Reported measurements

formula, source, volume of the conventional unit cell [Å³]
"YbPdTl (Fe2P type, P-62m, 9 atoms per cell)", lab-measured, 201.2
"CaFe2As2 (tetragonal ThCr2Si2-type, I4/mmm, 10 atoms per cell, single crystal, quoted from earlier experiment)", lab-measured, 178.5
"BaCd (bcc, Pm-3m, Z = 1)", lab-measured, 74.88
"PbO2 (P42/mnm, 6 atoms per cell, diffraction)", lab-measured, 83.27
"MgHOF (Pnma, Z = 4, diffraction)", lab-measured, 145.5
"Sr6BP5O20 (tetragonal, I-4c2, Z = 4, powder)", lab-measured, 1820
"Ta9Co2S6 (P-62m, 34 atoms per cell, diffraction)", lab-measured, 597.4
"FeH16Ru2C6Cl6O14 (P-1, 45 atoms per cell, 150 K, diffraction)", lab-measured, 592.6
"CoGe (cubic B20 (FeSi type), P213, 8 atoms per cell, 300 K, powder x-ray diffraction)", lab-measured, 99.85
"Li6CoCl8 (Fm-3m, Z = 4, diffraction)", lab-measured, 1080
"Fe4As5O13 (P-1, Z = 2, diffraction)", lab-measured, 590.8
"ZrSiO4 (scheelite, I41/a, 24 atoms per cell, quenched from high pressure, X-ray diffraction)", lab-measured, 234.9
"NaReF6 (Fm-3m, Z = 4, powder X-ray diffraction)", lab-measured, 547.3
"CeNi3 (P63/mmc, Z = 6, diffraction)", lab-measured, 352.2
"TbGe2Ir (Immm, Z = 8, diffraction)", lab-measured, 597.6
"AcH2 (CaF2 type, Fm-3m, 12 atoms per cell, composition AcH2+x, x not established, X-ray diffraction)", lab-measured, 182.3